[r²SCAN] Al12 Cd1 Mg16 in I4̄3m: density = 2.40 g/cc, energy relative to competing phases = 29 meV atom⁻¹, cohesive energy of the solid = 2.47 eV atom⁻¹, electronic DOS g(EF) = 0.31 per eV per atom
[HSE] cubic perovskite NdAlO₃, conduction-band electrons: S (900 K, doping 1e+18 cm⁻³) = -581 μV/K, S (900 K, doping 1e+19 cm⁻³) = -384 μV/K, S (900 K, doping 1e+20 cm⁻³) = -196 μV/K, S (900 K, doping 1e+21 cm⁻³) = -62 μV/K
[r²SCAN] Mg2 Nb2 O8 Ta1 in P1̄: bulk modulus = 173 GPa
[PET-OMat-S (machine-learned potential)] Co5 Cu4 Ni1 in P3m1: G_Hill = 69.91 GPa, Hill Young's modulus EH = 184.0 GPa, elastic constant C11 = 282.8 GPa, elastic constant C12 = 138.8 GPa, elastic constant C13 = 89.46 GPa, elastic constant C33 = 301.6 GPa
[r²SCAN] TbB4 in P4/mbm: average volume per atom = 10.2 Å^3/atom [experimental value: volume = 10.25 Å³/atom (diffraction)]
[PBE0] monoclinic HfO2 in P21/c, Mg on Hf's site next to a vacancy of O (remark: the host may rearrange around Mg_Hf–v_O(+2)): binding energy of the complex for (Mg_{Hf}-V_{O}) (q = +2) formed from Mg_{Hf} (q = 0) + V_{O} (q = +2) (> 0 is attractive) = 1.08 eV
[r²SCAN] Au2 Ba8 Cu1 Rh1 in P2/m: plasma frequency = 1.96 eV, √⟨v_F²⟩ = 3.39 ×10⁵ m/s, product of resistivity and mean free path = 44.9 ×10⁻¹⁶ Ω m², ωp,min = 1.91 eV, maximum plasma energy ħω_p = 2.01 eV, product of bulk resistivity and mean free path (ρ0λ) along the optimal axis = 42.8 ×10⁻¹⁶ Ω m²
[r2SCAN+rVV10] Cl6 Na1 Nb1 Tl1 in P3̄1c: valence-band hole effective mass within the ab plane = 4.5 m0, hole effective mass along the c axis = 3.3 m0
[r²SCAN] Ag1 As1 Pd6 in C2/m: orbital-resolved DOS at EF for Pd 4d (eV⁻¹ per Pd atom) = 0.48, orbital-resolved DOS at EF for Ag 4d (eV⁻¹ per Ag atom) = 0.074, orbital-resolved DOS at EF for As 4s (eV⁻¹ per As atom) = 0.11, orbital-resolved DOS at EF for As 4p (eV⁻¹ per As atom) = 0.39
[r²SCAN] BaH₂P₂O₆·2H₂O in C222₁: formation energy relative to the convex hull = 49 meV atom⁻¹, cohesive energy of the solid = 4.47 eV atom⁻¹, density = 3.03 g/cc
[GGA-PBEsol] Ag2 S4 Sn1 Zn1 in I222: hole conductivity effective mass (directional harmonic mean) = 0.428 m0
[HSE06 with spin–orbit coupling] Ge/GaAs0.9375Sb0.0625 on Ge(110) (remark: this method failed a lab check: barrier for electrons): ΔEc (second layer relative to the first layer) = -0.032 eV
[r²SCAN] NbVRu4Zn2 in P4/mmm, -1% uniaxial strain along [110]: lattice constant a = 3.061 Å, unit-cell parameter c = 11.90 Å, density = 10.12 g/cc, average distance from each atom to its closest neighbor = 2.607 Å, shortest Nb–neighbor distance in the first coordination shell = 2.650 Å, maximum distance from Nb to its first-shell neighbors = 2.671 Å
[r²SCAN] B2 Fe5 Ti2 V1 in P4/mbm: electric field gradient Vzz at Ti = -1.47 ×10²¹ V/m², Ti-site field-gradient asymmetry parameter = 0.32, size of the Ti NMR quadrupolar coupling CQ = 8.76 MHz, position of the highest-frequency peak in the titanium NQR spectrum = 1.86 MHz, electric field gradient Vzz at V = -1.11 ×10²¹ V/m², V-site field-gradient asymmetry parameter = 0.00
[r²SCAN] Ga3 N4 Sc1 in Cm, absolute temperature 600 K: a-axis lattice thermal conductivity = 26 W/mK, κph ∥ b = 35 W/mK, κL,c = 25 W/mK
[GGA-PBEsol] Ca2 O5 S1 Ti2 in Fmm2: theoretical bandgap energy = 2.29 eV
[r²SCAN] Ag1 Lu1 Se2 in P3̄m1: energy separation between the two highest valence bands = 0.00 eV
[r2SCAN+rVV10] Ag₂ZnSnS₄(001) (I4̄2m) covered by Ca(100) (Fm3̄m): shortest interfacial contact distance = 2.72 Å, interface dipole = -1.07 eV
[r²SCAN] Mo2 Ta1 Ti2 in R3̄m (remark: the magnetic order is undecided): magnetic moment = 0.05 μB/atom
[v2-sregTM] Ni1 Pd5 in Cmmm: magnetic moment = 0.42 μB/atom
[r²SCAN] Sc3Co2Si3 in Cmcm: ∂Pa/∂T at constant strain at 300 K = 3.0 MPa/K, b-axis thermal pressure coefficient at 300 K = 3.4 MPa/K, temperature derivative of thermal pressure in the c direction at 300 K = 3.2 MPa/K
[r2SCAN+rVV10] Al2 As3 Cd1 Cs1 in Ama2, neutral cadmium-site vacancy: ΔM_tot per vacancy = 0.45 μ_B
[PET-MAD-S 1.6 (machine-learned potential)] Ag1 Pt1 Ti1 in P4/nmm: softest optical mode frequency at q = 0 (negative if unstable) = 72.04 cm^-1
[HSE] In5N4Sb in R3m: theoretical bandgap energy = 0.00 eV